Formula & Space group & System & Method & Result & experimental value \\
\hline
CaVF4 & I41md & - & r2SCAN+U & mean on-site interatomic force constant (IFC) for Ca 172 N/m; mean on-site interatomic force constant (IFC) for V 230 N/m; mean on-site interatomic force constant (IFC) for F 102 N/m & - \\
Zn2Te3O8 & C2/c & - & DFT-r2SCAN & atomic volume 14.8 Å³ per atom & volume 14.82 Å³/atom (diffraction) \\
Ti3ZnB4 & Pmmm & (001) surface & DFT-r2SCAN & E_surf 2.10 J/m2 & - \\
Zr2CSe & R3m & - & DFT-r2SCAN & worst-axis ρ_0λ 101 ×10⁻¹⁶ Ω m² & - \\
CdZn3Se3Te & P3m1 & -0.75% uniaxial strain along [11-20] & SevenNet-0 (machine-learned potential) & lowest zone-center optical phonon frequency (negative if imaginary) 26.05 cm⁻¹ & - \\
NaErO2 & R-3m & at 600 K & DFT-r2SCAN & heat-carrier mean free path (median) 14 nm; median group velocity of heat-carrying phonons 3.1 km/s; median lifetime of heat-carrying phonons 3.9 ps & - \\
YPa2O6 & Immm & - & DFT-HSE06 & largest magnitude of the magnetisation integrated over one Pa-centred atomic sphere 0.41 Bohr magnetons & - \\
Ru5Al2 & R-3m & - & PBEsol+SOC & total magnetic moment per atom 0.23 μ_B/atom & - \\
LaRh6In5 & Cmmm & - & DFT-PBEsol & lowest zone-center optical phonon frequency (negative if imaginary) 84.93 cm⁻¹ & - \\
TiAl2 & I41/amd & - & DFT-r2SCAN & g(E_F) 0.33 per eV per atom & - \\
Cs2PdBiSb & Amm2 & 1 + 1 superlattice & DFT-HSE06 & calculated density 5.652 g/cm^3; mean nearest-neighbour (NN) spacing 3.102 Å; lattice constant a 6.938 Å; b-axis length 7.802 Å; lattice constant c 15.26 Å; average distance from Sb to its 3 nearest neighbors 2.698 Å & - \\
La4O4SeS2 & Amm2 & at 600 K & DFT-r2SCAN & heat-carrier mean free path (median) 16 nm; median group velocity of heat-carrying phonons 2.5 km/s; median lifetime of heat-carrying phonons 6.4 ps & - \\
Mg2PtIn & P63/mmc & - & DFT-r2SCAN & worst-axis ρ_0λ 22.4 ×10⁻¹⁶ Ω m² & - \\
Ti6Ni5Ga & P-1 & - & DFT-r2SCAN & elastic stiffness constant C45 -5.5 GPa; elastic stiffness constant C46 8.5 GPa; elastic stiffness constant C56 -0.2 GPa & - \\
FeCo4 & C2/m & - & DFT-r2SCAN & formation energy from the elements -0.06 eV atom⁻¹ & - \\
Na4VO4(OH) & Pnma & - & DFT-r2SCAN & atomic volume 12.4 Å³ per atom & - \\
ZrCoSn & F-43m & - & DFT-r2SCAN & g(E_F) 1.01 per eV per atom & - \\
In2Te & P4/nmm & - & r2SCAN+rVV10 & atomic volume 29.2 Å³ per atom & - \\
La4C5Cl2 & C2/m & (312) surface & DFT-r2SCAN & E_surf 0.59 J/m2 & - \\
LaY4Ag & P4/mmm & - & DFT-r2SCAN & calculated density 5.43 g/cm^3 & - \\
Zn2OS & I-42d & holes & r2SCAN + SOC & highest power factor normalised by the relaxation time at room temperature with a Seebeck coefficient of magnitude no less than 100 microvolts per K 9.2 ×10¹⁰ W/(m K² s) & - \\
C10H10Br2Cl4CuN2 & P-1 & - & r2SCAN+rVV10 & copper electric field gradient (V_zz) -12.2 ×10²¹ V/m²; EFG asymmetry parameter η at the Cu site 0.12; unsigned quadrupole coupling constant (QCC) of Cu 65.1 MHz; highest Cu NQR frequency 32.6 MHz & - \\
Cs6Br2Cl3F & C2/m & - & DFT-HSE06 & calculated min. direct gap 5.80 eV; calculated energy gap including spin-orbit interaction 5.66 eV; calculated minimum direct band gap with spin-orbit coupling 5.66 eV & - \\
AuICl2 & Pnma & - & r2SCAN+rVV10 & E_above_hull 32 meV/atom; cohesive energy (E_coh) 2.30 eV atom⁻¹; calculated density 5.50 g/cm^3; formation energy with SOC -0.332 eV atom⁻¹ & - \\